{"compound": "Ba2LaO6Os", "space_group": "R-3", "method": "PBE0", "net magnetic moment [μB per atom]": 0.00}
{"compound": "AuLi2NiO4", "space_group": "I4/mmm", "method": "r2SCAN+U", "net magnetic moment [μB per atom]": 0.00}
{"compound": "CaCdH", "space_group": "Cmcm", "method": "r2SCAN", "net magnetic moment [μB per atom]": 0.00}
{"compound": "Cl5Fe2NaO", "space_group": "P1", "method": "r2SCAN+U", "net magnetic moment [μB per atom]": 0.00}
{"compound": "LaPdTl", "space_group": "P-62m", "method": "r2SCAN", "net magnetic moment [μB per atom]": 0.00}
{"compound": "NiPtSi", "space_group": "P-62m", "method": "r2SCAN", "net magnetic moment [μB per atom]": 0.00}
{"compound": "BMg4N4Na", "space_group": "R-3m", "method": "r2SCAN", "net magnetic moment [μB per atom]": 0.00}
{"compound": "cubic SrTiO3", "space_group": "Pm-3m", "method": "PBE", "net magnetic moment [μB per atom]": 0.00}
{"compound": "MgPtSn2", "space_group": "Fm-3m", "method": "r2SCAN", "net magnetic moment [μB per atom]": 0.00}
{"compound": "AsCoSbTh", "space_group": "P4/nmm", "method": "PBE", "net magnetic moment [μB per atom]": 0.00}
{"compound": "Eu2ScO3Cl", "space_group": "P4/nmm", "method": "PBE", "net magnetic moment [μB per atom]": 2.00}
{"compound": "CrF6Zr", "space_group": "I4/mmm", "method": "r2SCAN", "net magnetic moment [μB per atom]": 0.00}
{"compound": "Hg3CrS2F6", "space_group": "P-3m1", "method": "r2SCAN+rVV10", "remark": "the magnetic order is undecided", "net magnetic moment [μB per atom]": 0.17}
{"compound": "BiLuO6Y2", "space_group": "R3", "method": "HSE06", "net magnetic moment [μB per atom]": 0.00}
{"compound": "BrGaH7N", "space_group": "P63mc", "method": "HSE06+D3", "net magnetic moment [μB per atom]": 0.00}
{"compound": "BaCrPF", "space_group": "P4/nmm", "method": "r2SCAN", "net magnetic moment [μB per atom]": 0.00}
{"compound": "rocksalt protactinium carbide", "method": "r2SCAN", "net magnetic moment [μB per atom]": 0.00}
{"compound": "Ba2FeLaS5", "space_group": "Fmmm", "method": "r2SCAN", "net magnetic moment [μB per atom]": 0.00}
{"compound": "KPtF6 (potassium hexafluoroplatinate(V))", "space_group": "R-3", "method": "PBE", "net magnetic moment [μB per atom]": 0.12}
{"compound": "AlGaS2Se", "space_group": "Imm2", "method": "HSE06+D3", "net magnetic moment [μB per atom]": 0.00}
{"compound": "Be4C3Mo", "space_group": "P63/mmc", "method": "r2SCAN", "net magnetic moment [μB per atom]": 0.00}
{"compound": "CsGeTaS5", "space_group": "P-1", "method": "r2SCAN+rVV10", "net magnetic moment [μB per atom]": 0.00}
{"compound": "LaMnOSb", "space_group": "P4/nmm", "method": "r2SCAN", "net magnetic moment [μB per atom]": 0.00}
{"compound": "SbAs2", "space_group": "P-3m1", "method": "r2SCAN", "net magnetic moment [μB per atom]": 0.00}
{"compound": "BiNaSe2", "space_group": "Fdd2", "method": "r2SCAN+rVV10", "net magnetic moment [μB per atom]": 0.00}
{"compound": "Fe3RhN", "space_group": "Pm-3m", "lab value": "saturation moment per atom = 1.66 μB (powder, saturation magnetisation)", "method": "r2SCAN", "net magnetic moment [μB per atom]": 1.92}
{"compound": "BeRu2Zr", "space_group": "Fm-3m", "method": "r2SCAN", "net magnetic moment [μB per atom]": 0.00}
{"compound": "V3WB4", "space_group": "Amm2", "method": "r2SCAN", "net magnetic moment [μB per atom]": 0.00}
{"compound": "B4HfIr3", "space_group": "P63/m", "method": "PBE", "net magnetic moment [μB per atom]": 0.00}
{"compound": "B2Fe2Tb", "space_group": "I4/mmm", "method": "PBEsol", "remark": "4f moments left out", "net magnetic moment [μB per atom]": 0.00}
{"compound": "OsSbSe", "space_group": "P21/c", "method": "r2SCAN+rVV10", "net magnetic moment [μB per atom]": 0.00}
{"compound": "Fe2Ga11Lu2", "space_group": "P4/mmm", "method": "r2SCAN", "net magnetic moment [μB per atom]": 0.00}